When ScAlN2 [P3m1] (on the lattice of GaAlN2) is calculated with GLLB-SC, the effective mass of electrons is 0.85 m_0.
When Rh2O3(III)-type indium oxide ([100], [001] shear strain component = +1.5%) is calculated with DFT (PBEsol), the effective mass of electrons is 0.15 m_0. When unstrained In2O3 (Ia-3) is measured, the electron mass is 0.3 m_e (density-of-states).
We ran GLLB-SC on carbon [Fd-3m] (+1.6% [001] uniaxial strain) and found that its effective mass of electrons is 0.39 m_0. When unstrained C (diamond, Fd-3m) is measured, the electron mass is 0.386 m_e (single crystal, conductivity, time-resolved cyclotron resonance).
When tetragonal zirconia (+3% axial strain along [110] at fixed cross-section) is calculated with mBJ, the effective mass of electrons is 0.96 m_0.
When MgZnSe2 [P3m1] is calculated with DFT-LDA, the effective mass of electrons is 0.13 m_0.
When 3C-silicon carbide [F-43m] (-2.4% axial strain along [110] at fixed cross-section) is calculated with GFN1-xTB (tight binding), the effective mass of electrons is 0.42 m_0. Measurements on unstrained SiC (zincblende, F-43m) find an electron mass of 0.31 m_e.
When TlPbI2Br [P21/m] is calculated with AM05, the effective mass of electrons is 0.31 m_0.
When tetragonal rutile tin dioxide ((001) plane strained biaxially by -1.6%) is calculated with DFT (PBEsol), the effective mass of electrons is 0.18 m_0. When unstrained SnO2 (P42/mnm) is measured, the electron mass is 0.3 m_e (density-of-states).
We ran DFT (PBEsol) on hafnium titanate [Pmc21] ((100) plane strained biaxially by +1.5%) (remark: doubtful: two programs disagree under PBEsol) and found that its effective mass of electrons is 1.49 m_0.
We ran BLYP+D3 on InAlO3 [R3c] (ε_biax = +1% in the (11-20) plane, all other strains zero) and found that its effective mass of electrons is 0.29 m_0.
When an atomically thin sheet of aluminum chloride [C2/m] (3 monolayers) is calculated with PBE+D3(BJ), the effective mass of electrons is 1.20 m_0.
When BaSrHf2O6 [Fm-3m] is calculated with DFT (PBE), the effective mass of electrons is 0.49 m_0.
When rocksalt calcium telluride [Fm-3m] (pressure: 1 GPa) is calculated with r2SCAN meta-GGA, the effective mass of electrons is 0.36 m_0.
When sphalerite (zinc sulfide) is calculated with DFT (PBE), the effective mass of electrons is 0.17 m_0. As measured, ZnS (F-43m) has an electron mass of 0.2 m_e (infrared cyclotron resonance in pulsed fields).
When antifluorite sodium telluride is calculated with r2SCAN+D3(BJ), the effective mass of electrons is 0.24 m_0.
When wurtzite boron phosphide [P63mc] is calculated with WC, the effective mass of electrons is 0.34 m_0. Experiment gives BP (zincblende, F-43m) an electron mass of 0.67 m_e (300 K).
We ran DFT (PBEsol) on delafossite CuGaO2 [R-3m] (+3.6% uniaxial strain along [0001]) and found that its effective mass of electrons is 0.43 m_0.
When Ag2AlInTe4 [I-4] is calculated with DFT (PBEsol), the effective mass of electrons is 0.06 m_0.
We ran DFT (PBE) on Al2PSb [P3m1] (pressure: 1 GPa) (remark: doubtful: the gap is so narrow that the bands may be inverted) and found that its effective mass of electrons is 0.17 m_0.
We ran WC on c-boron nitride and found that its effective mass of electrons is 0.38 m_0.
When CaCP2 [R-3m] is calculated with DFT-LDA, the effective mass of electrons is 0.17 m_0.
We ran r2SCAN meta-GGA on SiO2 [Fd-3m] and found that its effective mass of electrons is 0.61 m_0. In the lab, SiO2 (amorphous) shows an electron mass of 0.5 m_e (film, tunnelling effective mass, thermally grown thin oxide, Fowler-Nordheim tunnelling).
When antifluorite sodium oxide is calculated with DFT (PBEsol), the effective mass of electrons is 0.32 m_0.
When YTaO4 [P-4m2] is calculated with DFT-LDA (remark: doubtful), the effective mass of electrons is 0.64 m_0.